First-principles data

At the r2SCAN level, cubic SnSr3Se4 (Pm-3m, No. 221) shows a V/N of 30.2 Å³ per atom.
At the r2SCAN+U+rVV10 level, Sr2CoO2I2 (I4/mmm) shows a V/N of 23.1 Å³ per atom.
According to MACE-MPA-0 (machine-learned potential), monoclinic InTl2Na3O6 (C2/m, No. 12) has a V/N of 13.7 Å³ per atom.
At the MS-B86bl level, CaTlN (P4/nmm) shows a V/N of 19.6 Å³ per atom.
At the r2SCAN level, hexagonal Al3ZnSc3Si2 (P-62m, No. 189) shows a V/N of 17.1 Å³ per atom.
At the HSE06 level, MnP-type PdSi (Pnma) shows a V/N of 14.6 Å³ per atom. When it is measured, the volume is 14.51 Å³/atom (diffraction).
According to PET-MAD (a learned potential that was trained on r2SCAN), at its own relaxed structure and not DFT's, Sb2O5 (C2/c) has a V/N of 11.6 Å³ per atom. Experimentally, it has a volume of 11.37 Å³/atom (diffraction).
At the r2SCAN+SOC level, monoclinic TaSc2C2 (C2/c, No. 15) (-1% equibiaxial strain in (001)) shows a V/N of 14.3 Å³ per atom.
At the PET-OMat-S (machine-learned potential) level, Sr2SnO4 (Pbam) shows a V/N of 15.3 Å³ per atom.
According to BEEF-vdW, Rn (Fm-3m) (started as R-3m) has a V/N of 80.3 Å³ per atom.
According to r2SCAN, triclinic Pt7Ti6Ge5Sb2 (P1, No. 1) has a V/N of 18.9 Å³ per atom.
According to HISS, CoRuPd4Al6 (I4/mmm) (remark: doubtful: the cells may be in different spin or electronic states, so their differences needn't come from the stated change) has a V/N of 13.4 Å³ per atom.
According to r2SCAN, Sc4CNS2 (P2/m) has a V/N of 14.7 Å³ per atom.
According to HSE06, NiPdB (P4/mbm) (1 + 1 superlattice) has a V/N of 10.2 Å³ per atom.
According to r2SCAN, orthorhombic ThBaO3 (Pnma, No. 62) has a V/N of 18.3 Å³ per atom. Experiment gives ThBaO3 (Pm-3m) a volume of 17.98 Å³/atom (diffraction).
At the r2SCAN level, trigonal V2AcCs3O8 (P-3m1, No. 164) shows a V/N of 20.8 Å³ per atom.
According to LDA, tetragonal WTi5Sb2 (P-4m2, No. 115) has a V/N of 16.4 Å³ per atom.
According to r2SCAN, orthorhombic AlRh5Ta2 (Pbam, No. 55) has a V/N of 14.5 Å³ per atom.
According to r2SCAN, hexagonal InYO3 (P63/mmc, No. 194) has a V/N of 14.1 Å³ per atom. When InYO3 (P63cm) is measured, the volume is 13.86 Å³/atom (diffraction).
According to PBEsol, monoclinic SrSbO2Cl (P21/m, No. 11) has a V/N of 20.9 Å³ per atom.
According to PET-OMat-S (machine-learned potential), rhombohedral MoTiSi6C8 (R3m, No. 160) (at 20 GPa) has a V/N of 10.2 Å³ per atom.
According to r2SCAN, Rh2NiSb (Pmmn) has a V/N of 14.4 Å³ per atom.
At the r2SCAN+SOC level, rhombohedral SrSb2SnO6 (R3, No. 146) (at 4 GPa) shows a V/N of 14.9 Å³ per atom.
According to r2SCAN, AuPO4 (C2/c) has a V/N of 14.2 Å³ per atom.